GW (G₀W₀@r²SCAN) gives Li(NH<sub>3</sub>)I in Cmc2<sub>1</sub> a calculated lowest direct bandgap of 6.83 eV, a quasiparticle weight at the valence band maximum of 0.82, a Z factor at the conduction band edge of 0.86, a calculated E<sub>g</sub>^SOC of 6.54 eV and a calculated E<sub>g</sub>^dir (with SOC) of 6.54 eV. r2SCAN predicts that Mg4TiAg5 in P4/mmm has an E<sub>form</sub> of -0.15 eV per atom. r²SCAN+U predicts that CrTaO4 in I41md (at 300 K) has an intragranular κ<sub>lat</sub> along the a axis (grain size 100 nm) of 7.6 W/mK, a lattice thermal conductivity along the b axis within a single 100 nm grain of 7.6 W/mK and a c-axis lattice thermal conductivity of a single 100 nm grain of 9.4 W/mK. r2SCAN gives Sr<sub>2</sub>MgAu<sub>4</sub>Sn<sub>3</sub> in P-4m2 an unscreened plasma frequency of 4.71 eV, a r.m.s. Fermi speed of 7.01 ×10⁵ m/s, a figure of merit ρ<sub>0λ</sub> of 16.9 ×10⁻¹⁶ Ω m², a lowest Drude plasma frequency of 4.50 eV, a ħω_p (max) of 4.81 eV and a resistivity–mean free path product along the best axis of 15.6 ×10⁻¹⁶ Ω m². r2SCAN predicts that Ba<sub>2</sub>MoN<sub>3</sub> in P-1 has an E_above_hull of 0.0 meV/atom, a crystal binding energy relative to isolated atoms of 5.05 eV per atom and a calculated density of 5.84 g/cc. DD-RSH-CAM gives MgCd<sub>2</sub>WO<sub>6</sub> in R3 a calculated lowest direct band-gap energy E<sub>dir</sub> of 5.090 eV. r²SCAN+U gives Na2LiPuBr6 in R3 a fully spin-polarised energy range at the top of the valence band of 1.05 eV and an energy separation between the spin-up and spin-down conduction band minima of 1.71 eV. optB88-vdW predicts that gamma-cuprous iodide has a mean atomic volume of 28.0 Å³ per atom. Experimentally, it has a volume of 27.74 Å³/atom (diffraction). PET-MAD-S 1.6+D3(BJ) (machine-learned potential) predicts that wurtzite zinc(II) selenide has a mean atomic volume of 22.4 Å³ per atom. Measurements on it find a volume of 22.39 Å³/atom (diffraction). r²SCAN+rVV10 gives Rb<sub>3</sub>Re<sub>2</sub>OBr<sub>10</sub> in I4/mmm an electron effective mass m* of 16.00 m₀. r²SCAN+rVV10 with HSE06 band edges predicts that interstitial hydrogen in gallium germanium telluride in R-3m (in the growth environment that most promotes this defect) has an E<sub>f</sub>(q = +1, E<sub>F</sub> = E<sub>VBM</sub>) of 1.72 eV and an E<sub>f</sub>(q = -1, E<sub>F</sub> = E<sub>VBM</sub>) of 2.06 eV. r2SCAN predicts that MnCo<sub>2</sub>Al in Fm-3m ((111) in-plane biaxial strain of +2.4%) has a lowest ω<sub>opt</sub>(Γ) (< 0 if imaginary) of 217.8 cm^-1. PBEsol0 gives MnSTe in F-43m (remark: doubtful) a calculated band gap E<sub>g</sub> of 1.02 eV. r2SCAN predicts that Ca<sub>8</sub>RhIn<sub>2</sub> in C2/m has an absorption cross section per unit volume of a small sphere in water from 400 to 700 nm of 31 μm²/μm³ and an absorption cross section per unit volume of a small sphere in water from 700 to 1350 nm of 6.4 μm²/μm³. r2SCAN gives SrSc5Al3 in P63/mcm an average QTAIM atomic volume of Sc of 15.0 Å^3, an average QTAIM atomic volume of Sr of 19.2 Å^3 and an average QTAIM atomic volume of Al of 37.9 Å^3. r2SCAN predicts that ruthenium monosilicide in P2<sub>1</sub>/c has a single-crystal elastic constant C44 of 129 GPa, a single-crystal elastic constant C55 of 90.6 GPa, a single-crystal elastic constant C66 of 132 GPa, a single-crystal elastic constant C15 of 5.6 GPa, a single-crystal elastic constant C25 of 15.2 GPa and a single-crystal elastic constant C35 of -79.5 GPa. r2SCAN gives antimony-121 Mössbauer spectra of Pd<sub>3</sub>PtSb<sub>2</sub> in Cmc2<sub>1</sub> a mean isomer shift δ with respect to InSb of 1.36 mm/s. r2SCAN gives BaCa<sub>2</sub>Bi<sub>2</sub>O<sub>7</sub> in I4/mmm a DOS at E<sub>F</sub> with SOC of 0.15 per eV per atom. r²SCAN+rVV10 predicts that tetragonal In<sub>2</sub>S<sub>3</sub> (001) covered by tetragonal Si<sub>3</sub>Ge (110) [diamond structure (100)] has a minimum interfacial distance of 2.16 Å and an interface dipole of -0.406 eV. r2SCAN gives Sb4MnSe8 in R-3m (+0.8% biaxial strain in the (0001) plane) a mean atomic volume of 26.6 Å³ per atom. r2SCAN gives WIr3 on GaAs(001) an areal energy density of the interface of 1.62 J/m^2. PBEsol gives beta-magnesium silver antimonide in P4/nmm a mean atomic volume of 21.7 Å³ per atom. As measured, MgAgSb (I-4c2) has a volume of 22.27 Å³/atom (diffraction). r2SCAN gives NaZnSb in P63mc a calculated band gap E<sub>g</sub> of 0.38 eV. PBEsol gives InGa2Al3Sb6 in P3m1 (at 3 GPa) a lowest ω<sub>opt</sub>(Γ) (< 0 if imaginary) of 24.49 cm^-1.